First-principles data

In experiments on SnO2 (P42/mnm), the shear modulus is 98 GPa (polycrystal, ultrasonic), the Young's modulus is 263 GPa (298 K), the Poisson's ratio is 0.29 (single crystal, Voigt-Reuss-Hill average of ultrasonic elastic constants), the C11 is 261.7 GPa (cassiterite (rutile structure), 298 K), the C12 is 177 GPa (single crystal, ultrasonic pulse superposition) and the C13 is 155.5 GPa (single crystal). With optB86b-vdW, we obtain for cassiterite (SnO2) an aggregate shear modulus of 86.1 GPa, an isotropic modulus of elasticity E of 224 GPa, an aggregate Poisson's ratio of 0.299, an elastic stiffness c11 of 223 GPa, an elastic stiffness c12 of 159 GPa and an elastic stiffness c13 of 137 GPa.
Experimentally, K2SO4 (Pnma) has a shear modulus of 17.4 GPa, a Young's modulus of 44.1 GPa and a Poisson's ratio of 0.27. With LAK, we obtain for K2SO4 (Pnma) an aggregate shear modulus of 22.6 GPa, an isotropic modulus of elasticity E of 57.5 GPa, an aggregate Poisson's ratio of 0.271, an elastic stiffness c11 of 76.8 GPa, an elastic stiffness c12 of 27.4 GPa and an elastic stiffness c13 of 26.1 GPa.
Calculations on cubic perovskite SrGeO3 with optB88-vdW yield an aggregate shear modulus of 123 GPa, an isotropic modulus of elasticity E of 296 GPa, an aggregate Poisson's ratio of 0.206, an elastic stiffness c11 of 295 GPa, an elastic stiffness c12 of 104 GPa and an elastic stiffness c13 of 104 GPa.
In experiments on FeSi (P213), the shear modulus is 116.5 GPa (ultrasonic interferometry with synchrotron X-rays) and the Young's modulus is 312 GPa (polycrystal, 273 K, flexural resonance). With r²SCAN0, we obtain for B20 FeSi an aggregate shear modulus of 115 GPa, an isotropic modulus of elasticity E of 270 GPa and an aggregate Poisson's ratio of 0.179.
In experiments on PbS (Fm-3m), the shear modulus is 33 GPa (cubic, polycrystal, 293 K), the Young's modulus is 71.5 GPa (galena), the Poisson's ratio is 0.28 (rock salt, ultrasonic sound velocity), the C11 is 127 GPa (rock salt, 300 K) and the C12 is 29.8 GPa (cubic). Calculations on galena (PbS) (Fm-3m) with vdW-DF2 yield an aggregate shear modulus of 27.1 GPa, an isotropic modulus of elasticity E of 68.2 GPa, an aggregate Poisson's ratio of 0.257, an elastic stiffness c11 of 107 GPa, an elastic stiffness c12 of 16.8 GPa and an elastic stiffness c13 of 16.8 GPa.
Calculations on rocksalt SrSe with r²SCAN+D3 yield an aggregate shear modulus of 31.1 GPa, an isotropic modulus of elasticity E of 76.3 GPa, an aggregate Poisson's ratio of 0.228, an elastic stiffness c11 of 111 GPa, an elastic stiffness c12 of 14.7 GPa and an elastic stiffness c13 of 14.7 GPa.
With r²SCAN0, we obtain for CuMnO2 (C2/m, monoclinic) an aggregate shear modulus of 48.3 GPa, an isotropic modulus of elasticity E of 130 GPa, an aggregate Poisson's ratio of 0.343, an elastic stiffness c11 of 143 GPa, an elastic stiffness c12 of 60.7 GPa and an elastic stiffness c13 of 85.6 GPa.
With vdW-DF-cx, we obtain for MnV2O4 (Fd-3m, cubic) an aggregate shear modulus of 39.4 GPa, an isotropic modulus of elasticity E of 110 GPa, an aggregate Poisson's ratio of 0.395, an elastic stiffness c11 of 225 GPa, an elastic stiffness c12 of 149 GPa and an elastic stiffness c13 of 149 GPa.